First-principles data

Compound	Space group	Case	Functional	Result	expt.
orthorhombic Sr₂SiO₄	-	-	r²SCAN	electron mass (along b) 0.41 m_e; electron mass (along c) 0.43 m_e; electron mass (along a) 0.54 m_e	-
MgZn₂S₃	Imm2	Eu(Zn) defect	r2SCAN with HSE06 band edges	zero phonon line (electron capture at charge +1) 2.62 eV; relaxation energy (electron capture at charge +1) 0.24 eV; mean phonon energy (electron capture at charge +1) 37 meV; lower bound on the Huang Rhys factor (electron capture at charge +1) 6.5; classical barrier to nonradiative capture (electron capture at charge +1) 5.82 eV; emission peak if radiative (electron capture at charge +1) 2.37 eV	-
IrPtP	F-43m	-	r²SCAN	states at Fermi level with spin-orbit coupling 0.49 per eV per atom; cohesive energy with spin-orbit coupling 5.30 eV/atom	-
Ni₅Ge	C2/m	(001) facet, Ni termination above Ni, Ni, Ni and Ni and, on the other side, Ge termination above Ni	r²SCAN	mean surface energy 2.05 J/m²; mean tensile surface stress averaged over directions 2.4 N/m	-
33R-SiC	-	(10-11) facet, SiC termination above SiC and SiC	r²SCAN	work function 4.87 eV	SiC (alpha, P63mc): work function = 4.6 eV (300 K)
Ba(N3)2	P21/m	interstitial H	r2SCAN with HSE06 band edges	unpaired electrons (charge +1) 0.00; unpaired electrons (charge 0) 1; unpaired electrons (charge -1) 0.00	-
CaNi₃B	P4mm	-	HSE	lowest optical phonon at the zone centre (negative if imaginary) 159.9 cm⁻¹	-
alpha-MoSi2	I4/mmm	-	r2SCAN+D4	volume 13.2 Å³ per atom	volume = 13.42 Å³/atom (diffraction)
RuAsP	Pmn2₁	-	r²SCAN	electron mass (along b) 0.47 m_e; electron mass (along a) 0.74 m_e; electron mass (along c) 1.9 m_e	-
Zr3Tc2Cu	P4/mmm	-	r²SCAN	mean Bader basin volume (Zr) 14.2 Å³; mean Bader basin volume (Tc) 22.1 Å³; mean Bader basin volume (Cu) 18.9 Å³	-
Y₂TiInN	P4/mmm	-	GGA-PBEsol	elastic constant C13 72.94 GPa; elastic constant C33 231.3 GPa; elastic constant C44 75.93 GPa; largest spin moment on one atom 0.555 μB; Drude plasma energy (mean over directions) 2.890 eV; Drude plasma energy (in the basal plane) 2.880 eV	-
V₂AuN	R-3m	-	r2SCAN+SOC	magnetic anisotropy constant 1.18 MJ/m³; magnetic anisotropy energy 0.18 meV per magnetic atom	-